* orthorhombic PbBiO2Cl (space group Cmcm): DFT-HSE06 theoretical minimum direct energy gap 3.10 eV, theoretical band gap in the presence of spin-orbit coupling 2.90 eV, theoretical SOC-corrected minimum direct gap 2.92 eV [experiment: optical gap 2.45 eV (at an unstated temperature, by diffuse reflectance, on a powder)]
* hexagonal CuZnAs (space group P6_3mc): DFT-HSE06 theoretical minimum direct energy gap 0.22 eV, theoretical band gap in the presence of spin-orbit coupling 0.08 eV, theoretical SOC-corrected minimum direct gap 0.16 eV
* tetragonal Cs2PtF5 (space group P4/mmm): DFT-HSE06 theoretical minimum direct energy gap 2.63 eV
* orthorhombic antimony(III) selenide: DFT-HSE06 theoretical minimum direct energy gap 1.44 eV, theoretical band gap in the presence of spin-orbit coupling 1.31 eV, theoretical SOC-corrected minimum direct gap 1.33 eV [experiment: smallest direct gap 1.17 eV (orthorhombic, 298 K), band gap 1.2 eV (300 K)]
* monoclinic RbK5O3 (space group C2/m): DFT-HSE06 theoretical minimum direct energy gap 1.84 eV, theoretical band gap in the presence of spin-orbit coupling 1.76 eV
* monoclinic Bi3InS6 (space group P2_1/m): DFT-HSE06 theoretical minimum direct energy gap 1.81 eV
* tetragonal ordered Ge0.75Si0.25O2 (space group P-4): DFT-r2SCAN theoretical minimum direct energy gap 4.97 eV
* Yb2Co(SO4)2(TeO3)2 (space group P-1): r2SCAN+U theoretical minimum direct energy gap 0.36 eV, theoretical band gap in the presence of spin-orbit coupling 0.27 eV
* BaSbF5 (space group Pbcm): GW (G0W0 from r2SCAN) theoretical minimum direct energy gap 8.23 eV, QP weight at the VBM 0.82, Z_CBM 0.87, theoretical band gap in the presence of spin-orbit coupling 7.98 eV, theoretical SOC-corrected minimum direct gap 8.19 eV
* orthorhombic NbVO4 (space group C222_1): DFT-HSE06 theoretical minimum direct energy gap 1.11 eV
* monoclinic CuZnSi2O6 (space group C2/c): DFT-HSE06 theoretical minimum direct energy gap 4.04 eV
* layered LiVO2 (space group R-3m): r2SCAN+U theoretical minimum direct energy gap 1.40 eV